* MgF2 (Pa-3): optB88-vdW cell volume per atom 10.4 Å³/atom; vs experiment: MgF2 (P42/mnm): volume = 10.87 Å³/atom (diffraction)
* In$_3$CaSe$_4$ (Pm$\bar{3}$m): r2SCAN+rVV10 calculated density 5.78 g/cc, atomisation energy per atom 3.61 eV atom⁻¹, DOS at the Fermi level 0.395 per eV per atom
* ZnBeSi$_2$P$_4$ (I$\bar{4}$), substitutional cerium on the zinc site, at the chemical potential limit most favorable to the defect: r2SCAN with HSE06 band edges energy of defect formation with the Fermi level at the gap centre 3.15 eV
* La$_6$SeBr$_8$ (R$\bar{3}$): r2SCAN+rVV10 density of states at the Fermi energy 0.54 per eV per atom